Cu6Ba2P3 (No. 189) / r²SCAN / formation enthalpy -0.5 eV per atom
Al2NP (No. 8), under uniaxial strain of -1% in the [100] direction / r²SCAN / E_strain 1.108 meV/atom / uniaxial stress σ (positive in tension) -2.353 GPa
AlCuAu2 (No. 8) / r²SCAN / theoretical band gap 0.0 eV
TaFeSr2O6 (No. 225) / r2SCAN+U / theoretical band gap 2.7 eV [experimental value: TaFeSr2O6 (alloy, Pnma): band gap 2.08 eV (nanostructure, diffuse reflectance)]
ZnAu2Cl4 (No. 121) / HISS+SOC / frequency of the lowest Γ-point optical mode (negative values denote imaginary frequencies) -40.13 cm^-1
(101) Sr4As2O surface (No. 139), outermost layer Sr, subsurface As, from the bulk band edges / r2SCAN+rVV10 / E_vac − E_CBM 1.2 eV
KH2PO4 (No. 9) / r²SCAN / minimum H–O interatomic distance 1.02 Å / minimum P–O interatomic distance 1.51 Å / minimum K–O interatomic distance 2.71 Å
FeCsSbF6 (No. 1) / r2SCAN+U / minimum Fe–F interatomic distance 1.91 Å / minimum Sb–F interatomic distance 2.01 Å / minimum Cs–F interatomic distance 2.94 Å
ZnGeN2 (No. 14) / r²SCAN / convex hull distance ΔE_hull 81 meV/atom / cohesive energy of the solid 3.99 eV per atom / density 5.77 g/cm^3
PtCo2Sc3 (No. 123) / r²SCAN / small-sphere absorption in water over the 400–700 nm range 14 μm²/μm³ / small-sphere absorption in water over the 700–1350 nm range 7.9 μm²/μm³
NaCa2PO (P4/mmm) / GGA-PBEsol (remark: without LO-TO splitting) / highest phonon wavenumber at q = 0 (without LO–TO splitting) 491 cm^-1
Hf3B3C (No. 63) / r²SCAN / nearest-neighbour B–B distance 1.82 Å / minimum Hf–C interatomic distance 2.21 Å / minimum Hf–B interatomic distance 2.47 Å
ZnFe7 (No. 139) / r²SCAN / average Bader volume per Fe atom 11.9 Å^3 / average Bader volume per Zn atom 12.1 Å^3
B4C (No. 8), at a temperature of 600 K / r²SCAN / frequency ω at which the normalized cumulative κ_L reaches 50% 186 cm^-1 / frequency ω at which the normalized cumulative κ_L reaches 90% 387 cm^-1
AgC3O4N (No. 61) / r²SCAN / a-axis electron effective mass 6.3 mₑ / electron m* (∥ c) 6.8 mₑ / conduction-band effective mass along b 9.8 mₑ
BiF5 (I4/m), Sb on Bi's site / r2SCAN+rVV10 with HSE06 band edges / E_ZPL (electron capture, initial charge +1) 2.72 eV / Franck-Condon shift d_FC for capture of an electron by a center of charge +1 1.73 eV / average phonon energy ⟨ħω⟩ for electron trapping at a defect of charge +1 47 meV / S (Huang–Rhys, lower bound) for e⁻ capture at q = +1 36.6 / classical energy barrier to non-radiative electron capture by the defect in charge state +1 0.14 eV / PL peak position for radiative electron capture by the +1 charge state 0.99 eV
PdSr3Ba (No. 36) / r2SCAN+rVV10 / minimum Sr–Pd interatomic distance 3.00 Å / minimum Ba–Pd interatomic distance 3.05 Å
Zn2Rh2Mg (No. 127) / r²SCAN (remark: metallic, and in good metals electrons carry most of the heat) / bulk modulus divided by modulus of rigidity 2.56 / longitudinal speed of sound 5.19 km s⁻¹ / shear wave velocity 2.63 km s⁻¹ / average sound speed v_avg 2.95 km s⁻¹ / Θ_D 360 K / minimum phonon thermal conductivity 0.98 W/mK
ZnYPS (No. 166), nanosheet, 1-layer / HSE06+D3 / cleavage energy E_cl 0.2 J/m2
PdCoSe3 (No. 2) / r²SCAN / minimum Co–Se interatomic distance 2.30 Å / minimum Pd–Se interatomic distance 2.49 Å
Nb2Ta4C3 (No. 156) / GGA-PBEsol / frequency of the lowest Γ-point optical mode (negative values denote imaginary frequencies) 59.90 cm^-1
AlIn2P2As (No. 119), under 2 GPa / r²SCAN / frequency of the lowest Γ-point optical mode (negative values denote imaginary frequencies) 57.14 cm^-1 / mean phonon thermal conductivity κ_ph at a temperature of 300 K 22.86 W/mK / κ_lat ⊥ c at room temperature 26.46 W/mK / κ_l,avg (300 K, no isotope scattering) 22.89 W/mK
V2Ta3CN4 (No. 156) / HSE / N(E) within ~0.2 eV of E_F 0.227 states/eV per atom
InPt2Mg3La3 (No. 189) / r²SCAN / small-sphere absorption in water over the 400–700 nm range 20 μm²/μm³ / small-sphere absorption in water over the 700–1350 nm range 4.8 μm²/μm³